Simulation summary

r²SCAN predicts that FrGaO<sub>2</sub> (No. 122) (under biaxial strain of -1.2% in the (001) plane) has a theoretical smallest direct gap of 3.608 eV.
B3LYP predicts that MgPb<sub>2</sub>ZnTe<sub>4</sub> (No. 25) (cell parameters taken from MgCd<sub>2</sub>ZnTe<sub>4</sub>) (remark: doubtful: the cells may differ in a second way, such as a distortion that only some of them made, so their differences needn't come from the stated change) has a theoretical smallest direct gap of 1.211 eV.
HSEsol gives an atomically thin sheet of ScGeBiTe<sub>4</sub> (biaxially strained in plane by +1.5%) a theoretical smallest direct gap of 1.178 eV.
HISS+SOC predicts that pyrite-type platinum diarsenide has a theoretical smallest direct gap of 1.850 eV.
HSE06+D3(BJ) gives BiSbSSe<sub>2</sub> (No. 156) (cell parameters taken from InSbSSe<sub>2</sub>) a theoretical smallest direct gap of 0.185 eV.
PBEsol gives Ag5FCl4 (I4/mmm) a theoretical smallest direct gap of 1.116 eV.
r²SCAN gives K2NaTaO8 (I-42m) a theoretical smallest direct gap of 3.775 eV.
HISS gives SrSn<sub>4</sub>Se<sub>5</sub> (No. 71) (uniaxial [010] strain of -2%) a theoretical smallest direct gap of 0.530 eV, an energy difference ΔE with respect to the unstrained lattice of 4.915 meV/atom and an applied uniaxial stress (σ > 0 for tension) of -2.925 GPa.
HSE06 gives Pb4Cu4TeSSe4 (P-1) (-1.2% biaxial strain in the (100) plane) a theoretical smallest direct gap of 0.768 eV.
Measurements on KTaO3 (Pm-3m) find a smallest direct gap of 4.35 eV (single crystal, spectroscopic ellipsometry). MS0 predicts that KTaO<sub>3</sub> (potassium tantalate) (No. 148) has a theoretical smallest direct gap of 5.000 eV.
PBEsol predicts that Mg<sub>3</sub>Hg<sub>3</sub>S<sub>4</sub>Se<sub>2</sub> (No. 156) has a theoretical smallest direct gap of 0.254 eV.
GW (G0W0 from r²SCAN) predicts that CsCuC<sub>2</sub> (No. 131) has a theoretical smallest direct gap of 2.951 eV.